Simulation summary

Compound & Symmetry & Functional & Result & observed \\
\hline
rhombohedral perovskite lanthanum aluminium oxide & - & LAK & modulus of elasticity in shear (isotropic) 123 GPa; isotropic Young's modulus 306 GPa; orientation-averaged Poisson's ratio 0.240; elastic modulus C11 373 GPa; elastic modulus C12 124 GPa; elastic modulus C13 86.3 GPa & C11 = 337 GPa (Brillouin scattering and ultrasound), C12 = 151 GPa (Brillouin scattering and ultrasound), C13 = 93 GPa (Brillouin scattering and ultrasound) \\
B2 thallium monochloride & - & rev-vdW-DF2 & modulus of elasticity in shear (isotropic) 11.5 GPa; isotropic Young's modulus 30.2 GPa; orientation-averaged Poisson's ratio 0.316; elastic modulus C11 45.8 GPa; elastic modulus C12 18.3 GPa; elastic modulus C13 18.3 GPa & shear modulus = 9.2 GPa, Young's modulus = 25 GPa, Poisson's ratio = 0.33, C11 = 40.1 GPa (single crystal), C12 = 15.3 GPa (single crystal) \\
rock-salt europium monotelluride & - & r²SCAN & modulus of elasticity in shear (isotropic) 25.3 GPa; isotropic Young's modulus 61.2 GPa; orientation-averaged Poisson's ratio 0.210; elastic modulus C11 93.7 GPa; elastic modulus C12 5.9 GPa; elastic modulus C13 5.9 GPa & C11 = 93.6 GPa (77.6 K), C12 = 6.7 GPa (77.6 K) \\
312 MAX phase Ti3GeC2 & - & B3LYP & modulus of elasticity in shear (isotropic) 124 GPa; isotropic Young's modulus 300 GPa; orientation-averaged Poisson's ratio 0.213; elastic modulus C11 352 GPa; elastic modulus C12 107 GPa; elastic modulus C13 83.6 GPa & shear modulus = 145 GPa (polycrystal, 298 K, resonant ultrasound spectroscopy), Young's modulus = 347 GPa (polycrystal, 298 K, resonant ultrasound spectroscopy), Poisson's ratio = 0.196 (polycrystal, 298 K, resonant ultrasound spectroscopy) \\
scheelite lutetium lithium fluoride & - & rVV10 & modulus of elasticity in shear (isotropic) 33.8 GPa; isotropic Young's modulus 90.0 GPa; orientation-averaged Poisson's ratio 0.332; elastic modulus C11 130 GPa; elastic modulus C12 58.4 GPa; elastic modulus C13 66.0 GPa & - \\
MnP-type nickel monosilicide & Pnma & AM05 & modulus of elasticity in shear (isotropic) 84.8 GPa; isotropic Young's modulus 221 GPa; orientation-averaged Poisson's ratio 0.303; elastic modulus C11 295 GPa; elastic modulus C12 188 GPa; elastic modulus C13 101 GPa & NiSi (Pnma): Young's modulus = 132 GPa (average for polycrystalline thin film) \\
Co3O4 & Fd-3m & MS2 & modulus of elasticity in shear (isotropic) 88.5 GPa; isotropic Young's modulus 235 GPa; orientation-averaged Poisson's ratio 0.327; elastic modulus C11 312 GPa; elastic modulus C12 183 GPa; elastic modulus C13 183 GPa & shear modulus = 83.7 GPa (polycrystal, 295 K, resonant ultrasound spectroscopy), Young's modulus = 219 GPa (polycrystal, 295 K, resonant ultrasound spectroscopy), Poisson's ratio = 0.308 (polycrystal, 295 K, resonant ultrasound spectroscopy) \\
RuO2 & Pa-3 & BEEF-vdW & modulus of elasticity in shear (isotropic) 143 GPa; isotropic Young's modulus 363 GPa; orientation-averaged Poisson's ratio 0.270; elastic modulus C11 438 GPa; elastic modulus C12 176 GPa; elastic modulus C13 176 GPa & - \\
α-diarsenic tritelluride & - & r2SCAN+D4 & modulus of elasticity in shear (isotropic) 17.0 GPa; isotropic Young's modulus 41.1 GPa; orientation-averaged Poisson's ratio 0.211; elastic modulus C11 35.5 GPa; elastic modulus C12 7.0 GPa; elastic modulus C13 6.8 GPa & - \\
CsMnBr3 & P63/mmc & PBE+D3 & modulus of elasticity in shear (isotropic) 7.37 GPa; isotropic Young's modulus 19.1 GPa; orientation-averaged Poisson's ratio 0.293; elastic modulus C11 27.5 GPa; elastic modulus C12 9.8 GPa; elastic modulus C13 6.2 GPa & - \\
MgIn2S4 & Imma & BEEF-vdW & modulus of elasticity in shear (isotropic) 25.7 GPa; isotropic Young's modulus 67.8 GPa; orientation-averaged Poisson's ratio 0.320 & - \\
nickelous oxide & Fm-3m & r2SCAN0 & modulus of elasticity in shear (isotropic) 119 GPa; isotropic Young's modulus 305 GPa; orientation-averaged Poisson's ratio 0.276; elastic modulus C11 422 GPa; elastic modulus C12 129 GPa; elastic modulus C13 129 GPa & shear modulus = 90.77 GPa (single crystal, 298 K), Young's modulus = 231.9 GPa (single crystal, 298 K), Poisson's ratio = 0.28 (single crystal, 298 K), C11 = 270 GPa, C12 = 125 GPa (298 K, ultrasonic) \\